Computed values

Calculations on the As (0001) (R-3m)/CdAs2O6 (10-11) (P-31m) interface with r2SCAN+rVV10 yield a shortest nearest-neighbour distance across the interface of 2.76 angstrom and an interface dipole barrier of -1.20 eV.

Calculations on ScCrAs2 (space group R-3m, No. 166) with DFT-r2SCAN yield a ΔH_f of -0.94 eV/atom.

Calculations on Na6Si2Se7 (space group C2/c, No. 15) with r2SCAN+rVV10 yield an energy separation ΔE to the next valence band of 0.00 eV.

Calculations on Y3Ir2Al9 (space group Immm) with DFT-r2SCAN yield an imaginary part of the interband dielectric function at 3 eV of 16 and an imaginary part of the interband dielectric function at 5 eV of 9.9.

With r2SCAN+rVV10, we obtain for Li2PbSnBr6 (space group R3, No. 146) an effective mass of electrons in the (001) plane of 1.4 m_e and an electron effective mass along the c axis of 1.8 m_e.

With HSE06+D3, we obtain for MgGeO3 (space group P21/m, No. 11) (+3% strain along the [010] axis, no transverse cell relaxation) a calculated band gap of 4.93 eV. In experiments on unstrained MgGeO3 (Pbca), the optical gap is 5.68 eV (polycrystal, 295 K, diffuse reflectance).

With DFT-r2SCAN, we obtain for Yb3AuIn3Ge2 (space group P-62m, No. 189) a shear modulus μ of 39.6 GPa, a modulus of elasticity in tension of 99.0 GPa, a Poisson ratio of 0.25, a density ρ of 9.75 g/cm^3, a bulk modulus of 66.2 GPa and a universal anisotropy index A^U of 0.18.

With DFT-r2SCAN, we obtain for Pt5Cd2AlSi7 (space group Cmm2) a ΔH_f of -0.50 eV/atom.

Calculations on Ba2TiO4 (10-1) (P21/c) on GaSb (110) (F-43m) with r2SCAN+rVV10 with HSE06 band edges yield a VBO (Ba2TiO4 relative to GaSb) of -3.55 eV and a CBO (Ba2TiO4 relative to GaSb) of 1.60 eV.

Calculations on Ba2(CN2)F2 (space group P-3m1) with DFT-r2SCAN (remark: without LO-TO splitting) yield a maximum zone-center phonon frequency (no LO-TO splitting) of 2084 cm⁻¹.

Calculations on MgZr2Ir2 (space group Immm, No. 71) with DFT-r2SCAN yield a V/N of 18.6 Å^3/atom.

Calculations on BaNpTcO6 (space group P312, No. 149) with r2SCAN+U yield a magnetization M of 0.00 μB/atom.